DFT results

Task: estimate the MACE-MPA-0 (machine-learned potential) result for Sn5Si7 in P3m1.
Answer: wavenumber of the lowest-lying optical phonon at the Brillouin zone centre (negative if imaginary) 34.10 cm⁻¹

Task: estimate the rev-vdW-DF2 result for HfIrSb in Pnma.
Answer: net spin moment 0.00 μB/atom

Q: What does PBEsol give for a freestanding sheet of SrBi2O4?
A: The ionization potential is 4.82 eV.

Q: What does r²SCAN give for Cs3Ta3O6(BO3)2 in P31m?
A: The ΔEf is -2.79 eV atom⁻¹.

Q: What does r2SCAN+rVV10 give for BaHfSe3 in P6_3/mmc?
A: The crystallographic density Dx is 6.55 g cm⁻³, the E_coh is 5.29 eV atom⁻¹ and the density of states at the Fermi level is 0.016 per eV per atom.

Q: What does r²SCAN give for Li4SrAs2 in R-3m?
A: The high-frequency dielectric constant ε∞ (r2SCAN) is 7.19.

Q: What does r²SCAN give for Sr7W4O19 in C2/m?
A: The crystallographic density Dx is 6.92 g cm⁻³, the formation energy with respect to competing phases is 7 meV per atom and the E_coh is 6.23 eV atom⁻¹.

Task: estimate the r2SCAN+U+rVV10 result for Ni3CoO4 in Pm-3m.
Answer: mean atomic volume 9.2 Å³ per atom

Task: estimate the PBE+U linear response result for KNaCoN in Pmmm (transition: Néel).
Answer: Curie-Weiss temperature from linear response -953 K, linear-response magnon bandwidth W 288 meV and spin-wave velocity (linear response) 150.1 km/s

Q: What does PBE give for BaCoSO in Cmcm (ferromagnetic (100) planes stacked antiferromagnetically)?
A: The net spin moment is 0.00 μB/atom.

Q: What does WC give for B1 SrTe (-0.8% (001) biaxial strain)?
A: The theoretical energy gap is 1.52 eV.
As measured, unstrained SrTe (Fm-3m) has a smallest direct gap of 3.6 eV (optical spectroscopy).

Task: estimate the r²SCAN result for Sr3PbO4 in Pm-3m.
Answer: electron density-of-states effective mass 1.645 m_e, lightest principal electron mass 0.489 m_e, electron effective mass in the heaviest direction 0.489 m_e, energy separation to the next conduction band at the CBM 0.00 eV, valence-band DOS effective mass 0.193 m_e and mh* along the lightest direction 0.202 m_e